1. ZnInAlO4 [Cmcm], conduction-band electrons: HSE06 + spin-orbit coupling Seebeck coefficient at 900 K and a carrier concentration of 1e+18 cm⁻³ -479 μV K⁻¹, Seebeck coefficient at 900 K and a carrier concentration of 1e+19 cm⁻³ -284 μV K⁻¹, Seebeck coefficient at 900 K and a carrier concentration of 1e+20 cm⁻³ -114 μV K⁻¹
2. KInP2S7 [C2]: r2SCAN+D3(BJ) electron band mass 1.72 m0
3. rutile-type IrO2, -2% uniaxial strain along [110]: HSE06 calculated energy gap 0.0 eV; vs experimental value: unstrained IrO2 (rutile, P42/mnm): band gap = 0 eV (metallic, no gap)
4. Ba2Ni(BO3)2 [R-3m]: HSE06 max abs(m) in Ni atomic spheres 1.76 μ_B
5. BaPdRuSiGe [C222], 1 + 1 superlattice: rSCAN R at 589 nm 44.60 %, refractive index at 589 nm 2.768, k at 589 nm 2.406, refractive index at 193 nm 1.736, k at 193 nm 1.543
6. antifluorite Ca2Ge: r2SCAN+rVV10 maximum acousto-optic figure of merit M_2 for longitudinal waves 27.37 10⁻¹⁵ s³/kg, maximum Brillouin figure of merit n⁷p²/(ρv) 506 10⁻⁹ m² s/kg, dn_avg/dP 2.80 10⁻³ per GPa, maximum stress-optic coefficient 35.18 per TPa
7. Mg2V2O7 [C2/c], at 600 K: r2SCAN force from third-order IFCs as % of that from second-order IFCs at classical thermal displacements 21, percent 4-phonon contribution to τ⁻¹ of heat-carrying phonons 36, 100 × κ_C/(κ_P + κ_C) 45
8. SrAl2O4 [P21]: r2SCAN formation energy relative to the convex hull 0.0 meV/atom, cohesive energy (E_coh) 6.23 eV/atom, ρ_calc 3.56 g/cm3
9. CsTlCo2Cl6 [C2/c]: r2SCAN+U+rVV10 maximum spin moment within an atomic sphere 2.57 μ_B, energy of the lowest competing magnetic order relative to the lowest altermagnetic order -0.6 meV per magnetic atom
10. CdInPS [R3m], Y on Cd's site, in the growth that favours it most: r2SCAN+rVV10 with HSE06 band edges formation energy at the VBM for charge state +1 0.26 eV, formation energy at the VBM for charge state 0 1.83 eV
11. TaNiS5 [Cmcm]: r2SCAN+rVV10 avg. Im ε_inter for λ from 800 to 2500 nm 19
12. ScZr5N4 [C2/m], (001) surface, ending in Zr over N and Zr and, on the other side, ending in Zr over Zr and N: r2SCAN γ_avg 2.17 J/m2, mean tensile surface stress averaged over in-plane directions 1.4 N/m
13. SrRhZn3 [P4/nmm]: r2SCAN absorption cross section per particle volume (C_abs/V) for a small sphere immersed in water, 400 to 700 nm 23 μm²/μm³, absorption cross section per particle volume (C_abs/V) for a small sphere immersed in water, 700 to 1350 nm 5.6 μm²/μm³
14. NiAs-type TiSe [P63/mmc], -2% biaxial strain in the (11-20) plane: PET-MAD-S 1.6 (machine-learned potential) atomic volume 17 Å³/atom; vs experimental value: unstrained TiSe (P63/mmc): volume = 17.06 Å³/atom (diffraction)
15. Na2PdSe2 [Cmc2_1]: HSE06 + spin-orbit coupling intrinsic S at T = 900 K (DOS scattering model) -478 μV K⁻¹
16. Ga5N2PSb2 [R3m], at 7.5 GPa: BEEF-vdW D(E) averaged from about 0.2 eV below to about 0.2 eV above E_F 0.276 states/eV per atom
17. TiMoS2Te2 [P-6m2]: vdW-DF-cx calculated energy gap 0.0 eV
18. Ti2NiRu [P4/mmm]: r2SCAN unscreened free-electron (Drude) plasma energy 3.28 eV, smallest eigenvalue of the unscreened plasma frequency tensor 2.99 eV, lowest plasmon energy ħω_pl 14.55 eV, solar absorptance at zero transmittance 45 %, luminous transmittance of a 10 nm thick film 21 %, spectral width of the hyperbolic regime 0.00 eV
19. Au5Ag [P-6m2], gallium at the gold position (site 3 of 3), 20% Ga: LDA+SOC D(E) averaged from about 0.4 eV below to about 0.4 eV above E_F 0.301 states/eV per atom
20. LiAuS [Fddd]: r2SCAN maximum phonon frequency 375 cm^-1, frequency of the highest longitudinal optical (LO) mode at the Γ point 375 cm^-1, centroid of the phonon DOS 194 cm^-1, Debye temperature from the first moment of the phonon density of states 372 K, widest phononic band gap 16 cm^-1, vibrational zero-point energy 36.1 meV/atom
21. FrBi(CO3)2 [C2/c]: r2SCAN shifted to the HSE06 gap + spin-orbit coupling 589 nm refractive index for polarization 14° off the c-axis 1.77, index of refraction for b-polarized light (589 nm) 1.81, refractive index at 589 nm in a direction 35° from the a axis 1.87
22. Sc3Co3Ga8 [Immm]: r2SCAN atomic volume 16 Å³/atom
23. Ta3Au2C2 [R-3m]: r2SCAN area-weighted mean surface energy from the Wulff construction 1.55 J/m2, percentage area of the main crystallographic form in the equilibrium habit 40 %, equilibrium morphology flatness 1.35, elongation of the crystal's equilibrium form 1, sphericity of the Wulff shape 0.86, formation energy ΔE_f for a 5 nm crystallite -0.296 eV/atom
24. SrGaAlSe4 [P4/nbm], conduction-band electrons: r2SCAN + spin-orbit coupling maximum PF/τ at room temperature with a Seebeck coefficient of at least 100 μV/K in magnitude 2.6 ×10¹⁰ W/(m K² s), maximum PF/τ at 600 K with a Seebeck coefficient of at least 100 μV/K in magnitude 9.0 ×10¹⁰ W/(m K² s), maximum PF/τ at 900 K with a Seebeck coefficient of at least 100 μV/K in magnitude 26 ×10¹⁰ W/(m K² s)